δ-AuSn, +1% [1-100] uniaxial strain | r2SCAN meta-GGA | lowest Γ-point phonon frequency excluding acoustic modes (imaginary reported as negative) 47.95 cm-1
4H-CSi | DFT (PBEsol) | lowest Γ-point phonon frequency excluding acoustic modes (imaginary reported as negative) 188.5 cm-1 | direction-averaged optical dielectric constant 7.195 | polarization-averaged long-wavelength refractive index 2.682 | optical anisotropy Δn (n_e − n_o) 0.059 [measured: electronic permittivity 6.56 (4H, in the basal plane), refractive index 2.64 (4H, at 600 nm); CSi (4-layer polytype, P63mc): size of the birefringence 0.0543 (doped, at 584 nm, interference fringes in a prism)]
ordered Hf0.5Zr0.5VSi (#107), using the HfZrNb2Si2 cell parameters | PET-MAD-S 1.6 (machine-learned potential) | lowest Γ-point phonon frequency excluding acoustic modes (imaginary reported as negative) 109.9 cm-1
GeMoSi (#153) | DFT (PBEsol) | lowest Γ-point phonon frequency excluding acoustic modes (imaginary reported as negative) 149.8 cm-1
BaF5La (#15) | HSE06 hybrid DFT | lowest Γ-point phonon frequency excluding acoustic modes (imaginary reported as negative) 11.54 cm-1
SrAuAs (P63/mmc), on the lattice of SrAgAs | DFT (PBEsol) (remark: doubtful: differences from other cells or methods may come from unequal k-meshes, smearings or other settings) | lowest Γ-point phonon frequency excluding acoustic modes (imaginary reported as negative) 50.79 cm-1
chalcopyrite MgN2Si, at 5 gigapascals | DFT (PBEsol) | lowest Γ-point phonon frequency excluding acoustic modes (imaginary reported as negative) 298.7 cm-1 | direction-averaged lattice contribution to the thermal conductivity at room temperature 64.00 W m⁻¹ K⁻¹ | 300 K lattice thermal conductivity (LTC) transverse to the c axis 67.05 W m⁻¹ K⁻¹ | lattice thermal conductivity κ_L along c at room temperature 57.91 W m⁻¹ K⁻¹ | direction-averaged lattice contribution to the thermal conductivity at room temperature with every element isotopically pure 68.12 W m⁻¹ K⁻¹ [measured: MgN2Si (Pna21) at ambient pressure: thermal conductivity 23 W/(m K) (ceramic, 300 K), thermal conductivity 21.9 W/(m K) (ceramic)]
MoN (P63/mmc), -0.5% uniaxial strain along [0001] | r2SCAN meta-GGA | lowest Γ-point phonon frequency excluding acoustic modes (imaginary reported as negative) 115.3 cm-1
zircon-type HfO4Si, under biaxial strain of -1% in the (110) plane | DFT (PBEsol) | lowest Γ-point phonon frequency excluding acoustic modes (imaginary reported as negative) 128.1 cm-1
Al4AsIn2Sb5 (#156) | PET-OMat-S (machine-learned potential) | lowest Γ-point phonon frequency excluding acoustic modes (imaginary reported as negative) 24.91 cm-1
Ca2H4Pd (#139) | DFT (PBEsol) | lowest Γ-point phonon frequency excluding acoustic modes (imaginary reported as negative) 125.5 cm-1
Sr2PdZn (R3m) | PET-OMat-S (machine-learned potential) | lowest Γ-point phonon frequency excluding acoustic modes (imaginary reported as negative) 67.34 cm-1
InAl2N2Sb (Cm) | PET-OMAD-S (machine-learned potential) | lowest Γ-point phonon frequency excluding acoustic modes (imaginary reported as negative) 54.34 cm-1
P2SnZn (#115) | r2SCAN meta-GGA | lowest Γ-point phonon frequency excluding acoustic modes (imaginary reported as negative) 84.92 cm-1
IrPTe (Pmn21) | MACE-MPA-0 (machine-learned potential) | lowest Γ-point phonon frequency excluding acoustic modes (imaginary reported as negative) 86.64 cm-1
Ru3Si4W (#146) | HSE06 hybrid DFT | lowest Γ-point phonon frequency excluding acoustic modes (imaginary reported as negative) 138.0 cm-1
Ag3Co4 (#166) | SevenNet-l3i5 (machine-learned potential) | lowest Γ-point phonon frequency excluding acoustic modes (imaginary reported as negative) 42.23 cm-1
WGeSi (P-62m) | HSE06 hybrid DFT | lowest Γ-point phonon frequency excluding acoustic modes (imaginary reported as negative) 17.72 cm-1
CdPdRhSc (#216), using the ScRhNiCd cell parameters | HSE06 hybrid DFT | lowest Γ-point phonon frequency excluding acoustic modes (imaginary reported as negative) 157.8 cm-1
Nb8Ni3Ru (#12), under biaxial strain of -2% in the (001) plane | DFT (PBEsol) | lowest Γ-point phonon frequency excluding acoustic modes (imaginary reported as negative) 84.08 cm-1
hexagonal-diamond Ge (#194), +2.4% biaxial strain parallel to (11-20), zero out-of-plane strain | GFN1-xTB (tight binding) | lowest Γ-point phonon frequency excluding acoustic modes (imaginary reported as negative) 53.84 cm-1
Mg2LaZn2 (I4/mmm) | SevenNet-l3i5 (machine-learned potential) | lowest Γ-point phonon frequency excluding acoustic modes (imaginary reported as negative) 63.66 cm-1
rock-salt CdS, +4.5% [001] uniaxial strain | PBEsol+D3(BJ) | lowest Γ-point phonon frequency excluding acoustic modes (imaginary reported as negative) 44.50 cm-1
Ag2AuS4TiTl (#111) | HSE12 | lowest Γ-point phonon frequency excluding acoustic modes (imaginary reported as negative) 20.71 cm-1
GePTe3 (#148), +3% biaxial strain parallel to (0001), zero out-of-plane strain | rVV10 | lowest Γ-point phonon frequency excluding acoustic modes (imaginary reported as negative) 35.09 cm-1
AlAsO6Sr2 (#225), +1% [111] uniaxial strain | r2SCAN meta-GGA | lowest Γ-point phonon frequency excluding acoustic modes (imaginary reported as negative) 124.1 cm-1 | direction-averaged optical dielectric constant 3.803 | polarization-averaged long-wavelength refractive index 1.950 | optical anisotropy Δn (n_e − n_o) 0.003
ordered Sr0.5Ca0.5O (#166) | PET-OMat-S (machine-learned potential) | lowest Γ-point phonon frequency excluding acoustic modes (imaginary reported as negative) 130.9 cm-1 | direction-averaged lattice contribution to the thermal conductivity at room temperature 6.991 W m⁻¹ K⁻¹ | 300 K lattice thermal conductivity (LTC) transverse to the c axis 7.060 W m⁻¹ K⁻¹ | lattice thermal conductivity κ_L along c at room temperature 6.851 W m⁻¹ K⁻¹ | direction-averaged lattice contribution to the thermal conductivity at room temperature with every element isotopically pure 7.024 W m⁻¹ K⁻¹
MgCd4S5 (R3m), -3.6% biaxial strain in the (11-20) plane | DFT (PBEsol) | lowest Γ-point phonon frequency excluding acoustic modes (imaginary reported as negative) 27.08 cm-1
Ga3GdO6 (#146), -1.2% [0001] uniaxial strain | DFT (PBEsol) | lowest Γ-point phonon frequency excluding acoustic modes (imaginary reported as negative) 123.8 cm-1
AlFeGe (#129) | HSE06 hybrid DFT | lowest Γ-point phonon frequency excluding acoustic modes (imaginary reported as negative) 152.0 cm-1
ordered Ba0.25Sr0.5Ca0.25Te (#10), under biaxial strain of +0.5% in the (100) plane | DFT (PBEsol) | lowest Γ-point phonon frequency excluding acoustic modes (imaginary reported as negative) 45.23 cm-1 | direction-averaged optical dielectric constant 6.406 | polarization-averaged long-wavelength refractive index 2.531
IrSbZr (#189) | DFT (PBEsol) | lowest Γ-point phonon frequency excluding acoustic modes (imaginary reported as negative) -49.98 cm-1